compound & space group & system & theory & remark & result & measured \\
\hline
PdSiF6 & R-3 & T/K = 300 & r2SCAN meta-GGA & - & κL along a 7.5 W/m-K; b-direction phonon thermal conductivity kph 7.5 W/m-K; lattice thermal conductivity along [001] 9.5 W/m-K & - \\
MgCdTe2 & P-4m2 & at 300 K & r2SCAN+rVV10 & - & κL along a 5.5 W/m-K; b-direction phonon thermal conductivity kph 5.5 W/m-K; lattice thermal conductivity along [001] 4.8 W/m-K & - \\
Sr2CaMgSe4 (strontium calcium magnesium selenide) & P2/m & T/K = 300 & r2SCAN+rVV10 & - & κph 2.9 W/m-K; isotope-pure lattice thermal conductivity (LTC) 3.0 W/m-K; κph with boundary scattering for 100 nm grains 2.1 W/m-K; lattice heat diffusivity 2.0 mm²/s; volumetric specific heat at constant volume 1.50 MJ/(m³ K); specific-heat-weighted anharmonic phonon linewidth in percent of frequency 2.8 & - \\
Ge2Se3 & R-3m & T/K = 600 & r2SCAN+rVV10 & metallic, and in good metals electrons carry most of the heat; the lattice part leaves out scattering by electrons, so may be too high & κL along a 2.0 W/m-K; b-direction phonon thermal conductivity kph 2.0 W/m-K & - \\
Ga2AlTe3 (gallium aluminum telluride) & C2/m & T/K = 300 & r2SCAN+rVV10 & - & κph 5.3 W/m-K; isotope-pure lattice thermal conductivity (LTC) 5.5 W/m-K; κph with boundary scattering for 100 nm grains 3.0 W/m-K; lattice heat diffusivity 4.2 mm²/s; volumetric specific heat at constant volume 1.27 MJ/(m³ K); specific-heat-weighted anharmonic phonon linewidth in percent of frequency 0.87 & - \\
Ba2MgSi2O7 & C2/c & at 600 K & r2SCAN meta-GGA & - & κph 2.1 W/m-K; isotope-pure lattice thermal conductivity (LTC) 2.1 W/m-K; κph with boundary scattering for 100 nm grains 1.8 W/m-K; lattice heat diffusivity 0.84 mm²/s; volumetric specific heat at constant volume 2.48 MJ/(m³ K); specific-heat-weighted anharmonic phonon linewidth in percent of frequency 4.8 & - \\
olivine-type CaYbInS4 & - & T/K = 600 & r2SCAN+rVV10 & - & κL along a 1.2 W/m-K; b-direction phonon thermal conductivity kph 2.0 W/m-K; lattice thermal conductivity along [001] 1.9 W/m-K & - \\
Ba3Fe2PdO9 (barium iron palladium oxide) & P-3m1 & T/K = 300 & r2SCAN+U & metallic, and in good metals electrons carry most of the heat; the lattice part leaves out scattering by electrons, so may be too high & κph 2.7 W/m-K; isotope-pure lattice thermal conductivity (LTC) 2.7 W/m-K; κph with boundary scattering for 100 nm grains 2.3 W/m-K; lattice heat diffusivity 0.96 mm²/s; volumetric specific heat at constant volume 2.82 MJ/(m³ K); specific-heat-weighted anharmonic phonon linewidth in percent of frequency 6.3 & - \\
MnP2S6 & C2 & at 600 K & r2SCAN+rVV10 & - & κL along a 6.7 W/m-K; b-direction phonon thermal conductivity kph 6.4 W/m-K; lattice thermal conductivity along [001] 1.6 W/m-K & - \\
AlGeSe3 & P-31m & T/K = 300 & r2SCAN+rVV10 & - & κph 6.4 W/m-K; isotope-pure lattice thermal conductivity (LTC) 6.5 W/m-K; κph with boundary scattering for 100 nm grains 3.7 W/m-K; lattice heat diffusivity 3.9 mm²/s; volumetric specific heat at constant volume 1.64 MJ/(m³ K); specific-heat-weighted anharmonic phonon linewidth in percent of frequency 2.1 & - \\
Sr2FeO3Br & P4/nmm & T/K = 600 & r2SCAN+U+rVV10 & - & κph 2.1 W/m-K; isotope-pure lattice thermal conductivity (LTC) 2.1 W/m-K; κph with boundary scattering for 100 nm grains 1.8 W/m-K; lattice heat diffusivity 0.86 mm²/s; volumetric specific heat at constant volume 2.38 MJ/(m³ K); specific-heat-weighted anharmonic phonon linewidth in percent of frequency 6.5 & - \\
BaSrAl4O8 & Imm2 & at 600 K & r2SCAN meta-GGA & - & κL along a 2.4 W/m-K; b-direction phonon thermal conductivity kph 2.3 W/m-K; lattice thermal conductivity along [001] 2.2 W/m-K & - \\
KLiTmF5 (potassium lithium thulium fluoride) & P21/c & T/K = 300 & r2SCAN meta-GGA & - & κL along a 2.4 W/m-K; b-direction phonon thermal conductivity kph 1.6 W/m-K; lattice thermal conductivity along [001] 2.5 W/m-K & - \\
α-SnS & Pnma & T/K = 300 & r2SCAN+rVV10 & - & κph 2.6 W/m-K; isotope-pure lattice thermal conductivity (LTC) 2.6 W/m-K; κph with boundary scattering for 100 nm grains 2.0 W/m-K; lattice heat diffusivity 1.6 mm²/s; volumetric specific heat at constant volume 1.61 MJ/(m³ K); specific-heat-weighted anharmonic phonon linewidth in percent of frequency 2.1 & thermal conductivity 1.23 W/(m K) (polycrystal, 295 K, less the electrons' part, laser flash) \\
Ba3Bi2 & P-3m1 & at 300 K & r2SCAN+rVV10 & - & κph 0.91 W/m-K; isotope-pure lattice thermal conductivity (LTC) 0.91 W/m-K; κph with boundary scattering for 100 nm grains 0.68 W/m-K; lattice heat diffusivity 1.0 mm²/s; volumetric specific heat at constant volume 0.89 MJ/(m³ K); specific-heat-weighted anharmonic phonon linewidth in percent of frequency 3.1 & - \\
Sr3CaPtO6 (strontium calcium platinum oxide) & R-3c & T/K = 300 & r2SCAN meta-GGA & - & κL along a 4.9 W/m-K; b-direction phonon thermal conductivity kph 4.9 W/m-K; lattice thermal conductivity along [001] 7.0 W/m-K & - \\
AgNi2TeO6 & P1 & at 300 K & r2SCAN+U & - & κL along a 6.3 W/m-K; b-direction phonon thermal conductivity kph 5.5 W/m-K; lattice thermal conductivity along [001] 5.8 W/m-K & - \\
CaSn2O5 (calcium tin oxide) & P-1 & T/K = 300 & r2SCAN meta-GGA & - & κph 3.6 W/m-K; isotope-pure lattice thermal conductivity (LTC) 3.6 W/m-K; κph with boundary scattering for 100 nm grains 2.8 W/m-K; lattice heat diffusivity 1.5 mm²/s; volumetric specific heat at constant volume 2.44 MJ/(m³ K); specific-heat-weighted anharmonic phonon linewidth in percent of frequency 2.9 & - \\
GeTe & Pnma & at 300 K & r2SCAN+rVV10 & - & κL along a 0.93 W/m-K; b-direction phonon thermal conductivity kph 6.2 W/m-K; lattice thermal conductivity along [001] 2.5 W/m-K & GeTe (R3m): thermal conductivity 3 W/(m K) (1e+21 carriers per cm³, 300 K, lattice part, pristine, p-type), thermal conductivity 5.9 W/(m K) \\
H-LaBO3 & - & T/K = 300 & r2SCAN meta-GGA & - & κph 2.4 W/m-K; isotope-pure lattice thermal conductivity (LTC) 2.5 W/m-K; κph with boundary scattering for 100 nm grains 2.0 W/m-K; lattice heat diffusivity 1.1 mm²/s; volumetric specific heat at constant volume 2.17 MJ/(m³ K); specific-heat-weighted anharmonic phonon linewidth in percent of frequency 5.7 & - \\
Ca3Ga2N4 (calcium gallium nitride) & C2/c & T/K = 600 & r2SCAN meta-GGA & - & κL along a 2.4 W/m-K; b-direction phonon thermal conductivity kph 2.5 W/m-K; lattice thermal conductivity along [001] 2.8 W/m-K & - \\
columbite CoNb2O6 & - & T/K = 300 & r2SCAN+U & - & κph 5.5 W/m-K; isotope-pure lattice thermal conductivity (LTC) 5.5 W/m-K; κph with boundary scattering for 100 nm grains 4.0 W/m-K; lattice heat diffusivity 2.0 mm²/s; volumetric specific heat at constant volume 2.75 MJ/(m³ K); specific-heat-weighted anharmonic phonon linewidth in percent of frequency 2.0 & - \\
Sr2GeO4 & I4/mmm & T/K = 600 & r2SCAN meta-GGA & - & κL along a 5.0 W/m-K; b-direction phonon thermal conductivity kph 5.0 W/m-K; lattice thermal conductivity along [001] 4.1 W/m-K & - \\
Mg3WN3 (magnesium tungsten nitride) & Cmcm & T/K = 300 & r2SCAN meta-GGA & - & κph 11 W/m-K; isotope-pure lattice thermal conductivity (LTC) 12 W/m-K; κph with boundary scattering for 100 nm grains 6.2 W/m-K; lattice heat diffusivity 4.1 mm²/s; volumetric specific heat at constant volume 2.72 MJ/(m³ K); specific-heat-weighted anharmonic phonon linewidth in percent of frequency 1.2 & - \\
Ni2GaSbO6 & R3 & T/K = 600 & r2SCAN+U & - & κph 6.2 W/m-K; isotope-pure lattice thermal conductivity (LTC) 6.2 W/m-K; κph with boundary scattering for 100 nm grains 4.4 W/m-K; lattice heat diffusivity 1.7 mm²/s; volumetric specific heat at constant volume 3.71 MJ/(m³ K); specific-heat-weighted anharmonic phonon linewidth in percent of frequency 3.0 & - \\
Sr2MnHfO6 & C2/m & at 300 K & r2SCAN+U & - & κL along a 4.5 W/m-K; b-direction phonon thermal conductivity kph 4.4 W/m-K; lattice thermal conductivity along [001] 4.9 W/m-K & - \\
rhombohedral Cr2S3 & - & T/K = 600 & r2SCAN meta-GGA & - & κL along a 7.7 W/m-K; b-direction phonon thermal conductivity kph 7.7 W/m-K; lattice thermal conductivity along [001] 5.8 W/m-K & - \\
β-GaO(OH) & Pmn21 & at 300 K & r2SCAN meta-GGA & - & κL along a 17 W/m-K; b-direction phonon thermal conductivity kph 9.8 W/m-K; lattice thermal conductivity along [001] 10 W/m-K & - \\
ZnSiO3 ilmenite & - & T/K = 300 & r2SCAN meta-GGA & - & κph 13 W/m-K; isotope-pure lattice thermal conductivity (LTC) 13 W/m-K; κph with boundary scattering for 100 nm grains 8.1 W/m-K; lattice heat diffusivity 4.1 mm²/s; volumetric specific heat at constant volume 3.07 MJ/(m³ K); specific-heat-weighted anharmonic phonon linewidth in percent of frequency 1.4 & - \\
Sr2Cu3O5 & Cmmm & at 600 K & r2SCAN meta-GGA & - & κL along a 5.0 W/m-K; b-direction phonon thermal conductivity kph 3.5 W/m-K; lattice thermal conductivity along [001] 2.0 W/m-K & - \\
P2Se & P21/m & at 300 K & r2SCAN+rVV10 & - & κph 9.3 W/m-K; isotope-pure lattice thermal conductivity (LTC) 9.7 W/m-K; κph with boundary scattering for 100 nm grains 6.0 W/m-K; lattice heat diffusivity 5.4 mm²/s; volumetric specific heat at constant volume 1.72 MJ/(m³ K); specific-heat-weighted anharmonic phonon linewidth in percent of frequency 0.82 & - \\
BaCrS2 & P4/nmm & at 300 K & r2SCAN meta-GGA & - & κL along a 3.6 W/m-K; b-direction phonon thermal conductivity kph 3.6 W/m-K; lattice thermal conductivity along [001] 2.4 W/m-K & - \\